With DFT-r2SCAN, we obtain for tetragonal Fe$_{3}$Co$_{4}$Ga in P4/mmm a formation enthalpy of -0.24 eV atom⁻¹.
With r2SCAN+rVV10, we obtain for Rb4SnSiS6 in Cm a formation enthalpy of -1.21 eV atom⁻¹.
With DFT-r2SCAN, we obtain for Cs2Na2ThO4 in C2/m a formation enthalpy of -2.28 eV atom⁻¹.
With DFT-r2SCAN, we obtain for tetragonal Ni$_{2}$Pd$_{3}$Au in P4/mmm a formation enthalpy of -0.01 eV atom⁻¹.
With r2SCAN+U, we obtain for rhombohedral CuFeRh$_{2}$O$_{5}$ in R3m a formation enthalpy of -1.11 eV atom⁻¹.
With DFT-HSE06, we obtain for LaLuO3 in P63/mmc a formation enthalpy of -3.64 eV atom⁻¹.
With r2SCAN+rVV10, we obtain for Y2FeS5 in Pnnm a formation enthalpy of -1.61 eV atom⁻¹.
With DFT-PBEsol, we obtain for WMoRu5Ag in Amm2 a formation enthalpy of 0.12 eV atom⁻¹.
With DFT-r2SCAN, we obtain for rhombohedral Y$_{2}$Zn$_{2}$O$_{5}$ in R$\bar{3}$m a formation enthalpy of -2.58 eV atom⁻¹.
With DFT-r2SCAN, we obtain for cubic Fe$_{3}$Zn in Pm$\bar{3}$m a formation enthalpy of 0.01 eV atom⁻¹.
With r2SCAN+U, we obtain for monoclinic Cu$_{5}$FeAl$_{2}$Cr$_{2}$O$_{10}$ in C2/m a formation enthalpy of -1.91 eV atom⁻¹.
With r2SCAN+rVV10, we obtain for hexagonal TiRuS$_{3}$ in P6$_{3}$22 a formation enthalpy of -1.02 eV atom⁻¹.
Calculations on monoclinic Mn$_{2}$SnS$_{6}$ in C2/m with rVV10 yield a formation enthalpy of -0.61 eV atom⁻¹.
With r2SCAN+rVV10, we obtain for monoclinic CuAlI$_{2}$Cl$_{2}$ in C2 a formation enthalpy of -0.99 eV atom⁻¹.
Calculations on KBa4Np3O12 in R-3 with r2SCAN+U yield a formation enthalpy of -3.20 eV atom⁻¹.
Calculations on pyrite-type rhodium dioxide with mBEEF (remark: doubtful: it includes the strain energy of another functional's geometry) yield a formation enthalpy of -0.94 eV atom⁻¹. When RhO2 (P42/mnm) is measured, the formation enthalpy is -245 kJ/mol (extrapolated from measurements at 850 to 1,050 K, at 298 K, from a solid-state electrochemical cell's emf).
With DFT-r2SCAN, we obtain for ZrCuIn2 in P4/mmm a formation enthalpy of -0.28 eV atom⁻¹.
With DFT-r2SCAN, we obtain for HfFeGe in P-62m a formation enthalpy of -0.54 eV atom⁻¹.
Calculations on orthorhombic In$_{2}$GaAl$_{3}$As$_{6}$ in C222 with PET-MAD-S 1.6 (machine-learned potential) yield a formation enthalpy of -0.49 eV atom⁻¹.
Calculations on tetragonal LiPdAu$_{6}$ in I4/mmm with LAK (remark: doubtful: it includes the strain energy of another functional's geometry) yield a formation enthalpy of -0.15 eV atom⁻¹.
With DFT-r2SCAN, we obtain for alpha-ytterbium dihydride a formation enthalpy of -0.71 eV atom⁻¹. Measurements on it find a formation enthalpy of -0.626 eV/atom (from dissociation pressures).
With DFT-r2SCAN, we obtain for cubic ScNiRhGa in F$\bar{4}$3m a formation enthalpy of -0.74 eV atom⁻¹.
Calculations on orthorhombic Ta$_{2}$Pd in Fmmm with DFT-r2SCAN yield a formation enthalpy of -0.23 eV atom⁻¹.
With r2SCAN+rVV10, we obtain for CsHgAsS3 in P21/c a formation enthalpy of -0.64 eV atom⁻¹.